First-principles data

At the PBEsol+DMFT level, Ir2NiSe4 (C2/m, No. 12) shows a Sommerfeld coefficient γ of 18.781 mJ/(mol K²).
At the r2SCAN+rVV10 level, La4As3Te (Pmmm) shows a hull distance of 19 meV atom⁻¹, a cohesive energy (E_coh) of 5.44 eV/atom, a N(EF) of 0.28 per eV per atom, an unrenormalized Sommerfeld coefficient γ0 of 5.20 mJ/(mol K²), a theoretical density of 6.19 g/cm^3 and a heat of formation with spin-orbit effects included of -1.865 eV/atom.
According to DFT-r2SCAN, Ag4AlBaIn2 (R-3m, No. 166) has a hull distance of 120 meV atom⁻¹, a cohesive energy (E_coh) of 2.90 eV/atom, a N(EF) of 0.34 per eV per atom, an unrenormalized Sommerfeld coefficient γ0 of 6.32 mJ/(mol K²) and a theoretical density of 7.29 g/cm^3.
According to a learned potential, harmonic, on a structure that the potential relaxed and DFT didn't, spinel MgIn2O4 (Fd-3m) has an ω_upper/ω_lower of the lowest phonon gap (MLIP, 1 if none) of 1, a MLIP zero-point energy E_ZPE of 65.5 meV atom⁻¹ and a harmonic lattice entropy at 298 K from ML force field phonons of 128.1 J/(mol K).
According to DFT-r2SCAN, non-crystalline W-Zr (50 at.% Zr, balance W) (remark: a learned potential made the glass) has a vibrational entropy (300 K) of 4.64 k_B per atom and a phonon zero-point energy of 25.1 meV atom⁻¹.
According to PBEsol+DMFT, Ge4NiPt3Si4 (P4/mmm, No. 123) has a Sommerfeld coefficient γ of 10.91 mJ/(mol K²).
According to r2SCAN+rVV10, amorphous La55Al40Ta5 oxide (remark: a learned potential made the glass) has a vibrational entropy (300 K) of 2.57 k_B per atom and a phonon zero-point energy of 66.9 meV atom⁻¹.
According to PBEsol+DMFT, Ru4CoIr7 (C2) has a Sommerfeld coefficient γ of 33.26 mJ/(mol K²).
At the DFT-r2SCAN level, Cu2Ga7Y3 (R-3m, No. 166) shows a hull distance of 85 meV atom⁻¹, a cohesive energy (E_coh) of 3.88 eV/atom, a N(EF) of 0.30 per eV per atom, an unrenormalized Sommerfeld coefficient γ0 of 8.4 mJ/(mol K²) and a theoretical density of 6.89 g/cm^3.
According to r2SCAN, harmonic, at constant volume, Ca2P3Pt7Sc (I-4m2, No. 119) (element: P) has an isochoric heat capacity at 298 K from r2SCAN harmonic lattice dynamics of 300 J/(mol K).
At the r2SCAN+rVV10 level, Br4NaTe (Cccm, No. 66) shows a hull distance of 47 meV atom⁻¹, a cohesive energy (E_coh) of 2.40 eV/atom, a N(EF) of 0.12 per eV per atom, an unrenormalized Sommerfeld coefficient γ0 of 1.74 mJ/(mol K²), a theoretical density of 4.15 g/cm^3 and a heat of formation with spin-orbit effects included of -0.802 eV/atom.
At the DFT-r2SCAN level, SnMoO4 (I41md) shows a 50 K vibrational entropy of 4.2 J/(mol K), a 100 K vibrational entropy of 20.4 J/(mol K), a 200 K vibrational entropy of 63.6 J/(mol K), a 298 K vibrational entropy of 103.8 J/(mol K), a 600 K vibrational entropy of 193.2 J/(mol K) and a 1000 K vibrational entropy of 265.8 J/(mol K).
According to DFT-r2SCAN, LaNiSn (P-62m, No. 189) has a hull distance of 14 meV atom⁻¹, a cohesive energy (E_coh) of 4.58 eV/atom, a N(EF) of 0.24 per eV per atom, an unrenormalized Sommerfeld coefficient γ0 of 1.68 mJ/(mol K²), a theoretical density of 7.91 g/cm^3 and a heat of formation with spin-orbit effects included of -0.638 eV/atom. Measurements on LaNiSn (Pnma) find a Sommerfeld coefficient of 11.4 mJ/(mol K²) (at low temperatures, from the heat capacity).
At the PBEsol+DMFT level, AlAsNi (F-43m, No. 216) (on the lattice of NiAlP) shows a Sommerfeld coefficient γ of 1.356 mJ/(mol K²).
At the DFT-r2SCAN level, Ba3Pt8Zn (R3m, No. 160) shows a hull distance of 86 meV atom⁻¹, a cohesive energy (E_coh) of 5.11 eV/atom, a N(EF) of 0.35 per eV per atom, an unrenormalized Sommerfeld coefficient γ0 of 9.8 mJ/(mol K²), a theoretical density of 13.9 g/cm^3 and a heat of formation with spin-orbit effects included of -0.644 eV/atom.
At the r2SCAN+U level, BaEr2NiO5 (Immm) shows a 50 K vibrational entropy of 18.9 J/(mol K), a 100 K vibrational entropy of 65.7 J/(mol K), a 200 K vibrational entropy of 154.8 J/(mol K), a 298 K vibrational entropy of 224.1 J/(mol K), a 600 K vibrational entropy of 366.3 J/(mol K) and a 1000 K vibrational entropy of 477.0 J/(mol K).